DFT results

Task: estimate the r2SCAN+rVV10 result for the (211) face of aluminum trifluoride (AlF3) (Pm-3m) (a different cut) (remark: may be polar).
Answer: surface energy 2.8 J/m²

Task: estimate the DFT (r2SCAN) result for Tl3FeCl5 (I4/mcm).
Answer: density 5.49 g/cm³, energy above competing phases 11 meV/atom and cohesive energy 3.09 eV/atom

Q: What does MACE-MPA-0 (machine-learned potential) give for ordered Ta0.5Nb0.5Mo (P2/m)?
A: The lowest optical phonon at the zone centre (negative if imaginary) is 138.5 cm⁻¹.

Q: What does DD-RSH-CAM give for BKN2Na2 (I4/mmm)?
A: The theoretical excess of the least direct gap over the band gap by DD-RSH-CAM is 0.42 eV.

Task: estimate the r2SCAN+U result for Ba2IrMnO6 (Fm-3m).
Answer: formation energy -2.2 eV per atom

Q: What does vdW-DF-C09 give for a nanosheet of CSSiZn (R3m) (number of layers: 1) (remark: doubtful)?
A: The work function is 3.8 eV.

Task: estimate the r2SCAN+rVV10 result for copper disulfide (CuS2) (R-3m).
Answer: formation energy -0.2 eV per atom

Task: estimate the DFT (r2SCAN) result for vanadium ferrite (Fe2VO4) (Imm2).
Answer: density 5.13 g/cm³, energy above competing phases -3 meV/atom and cohesive energy 5.60 eV/atom

Task: estimate the DFT (PBEsol) result for MgPbSe2 (R-3m) (remark: without LO-TO splitting).
Answer: highest zone-center phonon 221 cm⁻¹

Q: What does hybrid DFT (HSE06) give for CsCl-type cesium fluoride (Pm-3m)?
A: The theoretical least direct gap is 7.99 eV.

Q: What does DFT (r2SCAN) give for AlIr6Rh (Fm-3m)?
A: The magnetic moment is 0.0 μB per atom.

Task: estimate the r2SCAN+rVV10 result for La4Zn3Sb8 (P-4m2).
Answer: density 7.01 g/cm³, energy above competing phases 31 meV/atom, cohesive energy 3.81 eV/atom and states at Fermi level 0.23 per eV per atom

Task: estimate the DFT (r2SCAN) result for LiNaNb2O6 (Pc).
Answer: volume 11 Å³ per atom

Task: estimate the WC result for low quartz (silicon dioxide) ((0001) plane strained biaxially by -0.5%).
Answer: energy relative to the unstrained cell 0.148 meV/atom and mean in-plane stress, positive in tension -0.392 GPa

Task: estimate the r2SCAN+rVV10 result for Cl6Cs2Tl (Fm-3m).
Answer: formation energy -1.5 eV per atom

Q: What does DFT (PBE) give for monoclinic sodium yttrium chloride?
A: The formation energy is -2.1 eV per atom.

Task: estimate the r2SCAN+rVV10 result for ordered SrI1.5Br0.5 (P21).
Answer: lowest optical vibration at Γ 28 cm⁻¹, highest vibration at Γ, with the longitudinal shift 168 cm⁻¹ and mean frequency of the polar vibrations 53 cm⁻¹

Task: estimate the DFT (r2SCAN) result for AlC2KO6 (R-3).
Answer: bulk modulus 69 GPa

Task: estimate the DFT (PBE) result for PRe3 (Cmcm).
Answer: formation energy -0.1 eV per atom

Q: What does r2SCAN+U give for CrTi3O8 (P-4m2)?
A: The formation energy is -2.9 eV per atom.

Q: What does DFT (PBEsol) give for Al2N3Sc (I-4m2) (uniaxial strain ε = -1.5% along [110])?
A: The mean transverse strain is 0.595 %.

Q: What does r2SCAN+rVV10 give for Cu2Pb2Te3 (Pnma)?
A: The density is 7.52 g/cm³, the energy above competing phases is 95 meV/atom and the cohesive energy is 3.35 eV/atom.

Task: estimate the PBE0 result for GeHfNi (F-43m).
Answer: theoretical band gap 1.5 eV

Task: estimate the DFT (PBE) result for ordered Ta0.5Nb0.5C (P4/mmm).
Answer: density of states within about 0.2 eV of the Fermi level 0.350 states/eV per atom and mean Fermi velocity 8.389 10⁵ m/s

Q: What does DFT (PBEsol) give for Pb2ZnN2 (I4/mmm)?
A: The theoretical band gap is 0.0 eV.

Q: What does WC give for tetragonal barium peroxide (I4/mmm) (under an applied pressure of 10 GPa)?
A: The electron effective mass is 0.53 electron masses.

Q: What does DFT (PBEsol) give for hexagonal lanthanum oxysulfide (P-3m1) (+4.5% (0001) biaxial strain, out-of-plane dimension fixed)?
A: The hole mass (harmonic mean over directions) is 1.887 m_e, the energy relative to the unstrained cell is 52.36 meV/atom and the mean in-plane stress, positive in tension is 8.733 GPa.

Task: estimate the HSE06+D3 result for half-Heusler PtSbSc.
Answer: formation energy -1.4 eV per atom

Task: estimate the Boltzmann equation in PET-MAD, on a structure that the potential relaxed and DFT didn't result for yttrium orthophosphate (YPO4) (I41/amd) (temperature: 300).
Answer: mean lattice thermal conductivity at 300 K by the Boltzmann equation in a learned potential 16.47 W/(m K), lattice thermal conductivity in its best direction at 300 K by the Boltzmann equation in a learned potential 24.20 W/(m K), lattice thermal conductivity in its worst direction at 300 K by the Boltzmann equation in a learned potential 12.6 W/(m K), ratio of the best direction's lattice thermal conductivity to the worst's at 300 K by the Boltzmann equation in a learned potential 1.92, mean lattice thermal conductivity with one isotope of each element at 300 K by the Boltzmann equation in a learned potential 16.50 W/(m K) and mean width of the phonons, as a share of their frequency, at 300 K by the Boltzmann equation in a learned potential 1.0 %
When YPO4 (I41/amd) is measured, the thermal conductivity is 12.02 W/(m K) (polycrystal, 98% dense, 293 K, from thermal diffusivity and specific heat).

Q: What does DFT (r2SCAN) give for LaBC2N2 (C2/m)?
A: The density is 3.73 g/cm³, the energy above competing phases is 709 meV/atom and the cohesive energy is 6.15 eV/atom.

Task: estimate the DFT (PBEsol) result for In2GaSb3 (I-4m2).
Answer: elastic constant C44 29.12 GPa, Poisson's ratio (Hill average) 0.286, Vickers hardness (empirical estimate) 3.410 GPa, longitudinal speed of sound in a polycrystal 3.651 km/s, transverse speed of sound in a polycrystal 2.000 km/s and elastic Debye temperature 207.9 K

Q: What does PBE+D3(BJ) give for a nanosheet of tetradymite-type Bi2Se2Te (number of layers: 1)?
A: The cleavage energy is 0.4 J/m².